DFT results

PBEsol+DMFT predicts that SnVHf2Se8 in P2/m (remark: not the ground state) has an electronic specific heat coefficient of 31.86 mJ/(mol K²).

r²SCAN gives Al4Ir2RhLa in R-3m an energy above the convex hull of 50 meV/atom, an atomization energy per atom of 5.70 eV/atom, a density of states at the Fermi level of 0.35 per eV per atom, a γ_band of 6.56 mJ/(mol K²), a density ρ of 8.77 g/cm^3 and a formation energy with SOC of -0.936 eV/atom.

r²SCAN predicts that CaTiSiO5 in C2/c has a S_vib(50 K) of 6.4 J/(mol K), a S_vib(100 K) of 27.2 J/(mol K), a S_vib(200 K) of 80.8 J/(mol K), a S_vib(298 K) of 130.4 J/(mol K), a S_vib(600 K) of 243.2 J/(mol K) and a S_vib(1000 K) of 337.6 J/(mol K). In experiments on CaTiSiO5 (P21/c), the standard entropy is 30.9 cal/(mol K) (298 K).

r²SCAN gives hexagonal titanium diboride (TiB2) a mean atomic volume Vat (T = 300 K) of 8.61 Å³/atom, a theoretical density at a temperature of 300 K of 4.47 g/cm^3, a bulk modulus without zero-point or thermal effects of 257 GPa, a B(0 K) of 250 GPa, a B(300 K) of 248 GPa and an isobaric heat capacity at 300 K of 44.4 J/(mol K). When it is measured, the volume is 8.55 Å³/atom (diffraction), the density is 4.5 g/cm³ (hexagonal, hP3), the bulk modulus is 240 GPa (hexagonal, from single-crystal elastic constants) and the heat capacity is 10.58 cal/(mol K) (298 K).

r²SCAN gives Ni4MgCe in F-43m a constant-volume heat capacity at 50 K of 37.8 J/(mol K), a constant-volume heat capacity at 100 K of 90.6 J/(mol K), a constant-volume heat capacity at 200 K of 129.6 J/(mol K), a constant-volume heat capacity at 298 K of 139.8 J/(mol K), a constant-volume heat capacity at 600 K of 147.0 J/(mol K) and a constant-volume heat capacity at 1000 K of 148.8 J/(mol K).

r²SCAN predicts that Zr5Mn4In in P4/mmm has an energy above the convex hull of 124 meV/atom, an atomization energy per atom of 4.47 eV/atom, a density of states at the Fermi level of 0.69 per eV per atom, a γ_band of 16.2 mJ/(mol K²) and a density ρ of 6.67 g/cm^3.

r²SCAN+rVV10 gives Bi2SrBa2 in Cmc21 a S_vib(50 K) of 69.0 J/(mol K), a S_vib(100 K) of 138.5 J/(mol K), a S_vib(200 K) of 220.0 J/(mol K), a S_vib(298 K) of 269.0 J/(mol K), a S_vib(600 K) of 355.5 J/(mol K) and a S_vib(1000 K) of 419.0 J/(mol K).

r²SCAN predicts that AlPt2Ba in R-3m has an energy above the convex hull of 38 meV/atom, an atomization energy per atom of 5.21 eV/atom, a density of states at the Fermi level of 0.37 per eV per atom, a γ_band of 3.44 mJ/(mol K²), a density ρ of 9.79 g/cm^3 and a formation energy with SOC of -0.924 eV/atom.

r²SCAN predicts that Y3Rh7P4 in C2/m has an energy above the convex hull of 10 meV/atom, an atomization energy per atom of 5.74 eV/atom, a density of states at the Fermi level of 0.59 per eV per atom, a γ_band of 19.3 mJ/(mol K²) and a density ρ of 8.39 g/cm^3.

r²SCAN+rVV10 gives PtLa4Te2S in P2/m an energy above the convex hull of 29 meV/atom, an atomization energy per atom of 5.71 eV/atom, a density of states at the Fermi level of 0.58 per eV per atom, a γ_band of 10.96 mJ/(mol K²), a density ρ of 7.12 g/cm^3 and a formation energy with SOC of -1.811 eV/atom.

PBEsol+DMFT gives ZrV4S10 in P-3m1 (using the Hf4ZrS10 cell parameters) an electronic specific heat coefficient of 203.4 mJ/(mol K²).

r²SCAN+rVV10 predicts that SnTeSe4 in P2/m has a constant-volume heat capacity at 50 K of 64.2 J/(mol K), a constant-volume heat capacity at 100 K of 114.0 J/(mol K), a constant-volume heat capacity at 200 K of 139.2 J/(mol K), a constant-volume heat capacity at 298 K of 144.6 J/(mol K), a constant-volume heat capacity at 600 K of 148.2 J/(mol K) and a constant-volume heat capacity at 1000 K of 149.4 J/(mol K).